{"compound": "CsFePdF₆", "space_group": "P312", "method": "r2SCAN+U", "site moments (Fe) [μB]": 4.09, "site moments (Pd) [μB]": -1.42}
{"compound": "MgZr₆O₁₂", "space_group": "R3̄", "method": "r2SCAN", "site moments (Zr) [μB]": 0.12}
{"compound": "SrEuAu₂Sb₂", "space_group": "P3̄m1", "method": "r2SCAN+rVV10", "site moments (Eu) [μB]": 6.88}
{"compound": "Cs₃CmF₆", "space_group": "P2₁/c", "method": "r2SCAN", "site moments (Cm) [μB]": 6.36}
{"compound": "NaTlUCl₆", "space_group": "P3̄1c", "method": "r2SCAN+U", "site moments (U) [μB]": 1.89}
{"compound": "Pb₂GdSbO₆", "space_group": "C2/m", "method": "r2SCAN", "site moments (Gd) [μB]": 6.84}
{"compound": "C₂₄H₃₂FeN₂O₁₀", "space_group": "P1̄", "method": "r2SCAN+rVV10", "site moments (Fe) [μB]": 3.55}
{"compound": "CoInCr₄Se₈", "space_group": "F4̄3m", "method": "r2SCAN", "site moments (Co) [μB]": -2.28, "site moments (Cr) [μB]": 3.02}
{"compound": "Nb₂Cu₃Zn", "space_group": "P6₃/mmc", "method": "r2SCAN", "site moments (Nb) [μB]": 0.69, "site moments (Cu) [μB]": 0.10}
{"compound": "YMnGaO5", "space_group": "Pbam", "method": "r2SCAN+U", "site moments (Mn) [μB]": 2.60}
{"compound": "BaAgAmS3", "space_group": "C2/m", "method": "r2SCAN+rVV10", "site moments (Am) [μB]": 5.89}
{"compound": "Sr₂ZnPtO₆", "space_group": "C2/m", "method": "r2SCAN", "site moments (Pt) [μB]": 0.59}
{"compound": "MgFeRhPd", "space_group": "F4̄3m", "method": "r2SCAN", "site moments (Fe) [μB]": 3.47, "site moments (Rh) [μB]": 0.63, "site moments (Pd) [μB]": 0.24}
{"compound": "FeNi₂PdN", "space_group": "P4/mmm", "method": "r2SCAN", "site moments (Fe) [μB]": 2.88, "site moments (Ni) [μB]": 0.47, "site moments (Pd) [μB]": 0.35}
{"compound": "YRhSi", "space_group": "P4/nmm", "method": "r2SCAN", "site moments (Y) [μB]": 0.10}
{"compound": "Gd₃Rh₂Ag", "space_group": "P4/mmm", "method": "r2SCAN", "site moments (Rh) [μB]": -0.26, "site moments (Ag) [μB]": 0.04}
{"compound": "K2MnCl5", "space_group": "I4mm", "method": "r2SCAN+U+rVV10", "site moments (Mn) [μB]": 3.72}
{"compound": "BaPuTi₂O₆", "space_group": "P4/mmm", "method": "r2SCAN+U", "site moments (Pu) [μB]": 4.80, "site moments (Ti) [μB]": 0.32}
{"compound": "MnPd3", "space_group": "P63/mmc", "method": "r2SCAN", "site moments (Mn) [μB]": 4.20, "site moments (Pd) [μB]": 0.26, "expt.": "MnPd3 (phase not stated): ordered moment 4 μB (for Mn, neutron diffraction), ordered moment 0.2 μB (for Pd, neutron diffraction)"}
{"compound": "Rb₃CdCr₂Cl₉", "space_group": "P3̄m1", "method": "r2SCAN+U+rVV10", "site moments (Cr) [μB]": 3.54}
{"compound": "Ni₆RhZn₂", "space_group": "C2/m", "method": "r2SCAN", "site moments (Rh) [μB]": 0.43}
{"compound": "GdRu₂B₂", "space_group": "Fddd", "method": "r2SCAN", "site moments (Gd) [μB]": 7.01, "site moments (Ru) [μB]": -0.05}
{"compound": "NiCr₂Te₄", "space_group": "Fd3̄m", "method": "r2SCAN", "site moments (Ni) [μB]": -0.68, "site moments (Cr) [μB]": 3.11, "site moments (Te) [μB]": -0.14}
{"compound": "Ba4AuGa", "space_group": "C2/c", "method": "r2SCAN", "site moments (Au) [μB]": -0.05, "site moments (Ga) [μB]": 0.04}
{"compound": "Ca2AlWO6", "space_group": "P21/c", "method": "r2SCAN+U", "site moments (W) [μB]": 0.43}
{"compound": "SrCa₂", "space_group": "P4/nmm", "method": "r2SCAN", "site moments (Sr) [μB]": 0.05}
{"compound": "Ba4Ag6F19", "space_group": "I23", "method": "r2SCAN", "site moments (Ag) [μB]": 0.48}
{"compound": "Pd₈PtCu₂", "space_group": "C2/m", "method": "r2SCAN", "site moments (Pt) [μB]": 0.18}
{"compound": "MgNiAu₆", "space_group": "P4/mmm", "method": "r2SCAN", "site moments (Ni) [μB]": 0.28}
{"compound": "MnPtSi", "space_group": "P6̄m2", "method": "r2SCAN", "site moments (Mn) [μB]": 3.90, "site moments (Pt) [μB]": 0.05, "site moments (Si) [μB]": -0.11}
{"compound": "L10 CoPt", "space_group": "P4/mmm", "method": "r2SCAN", "site moments (Co) [μB]": 2.20, "site moments (Pt) [μB]": 0.39, "expt.": "ordered moment 1.7 μB (for Co, on a powder), ordered moment 0.3 μB (for Pt)"}
{"compound": "MnVSbO₆", "space_group": "Pbcn", "method": "r2SCAN+U", "site moments (Mn) [μB]": 4.14, "site moments (V) [μB]": 0.21}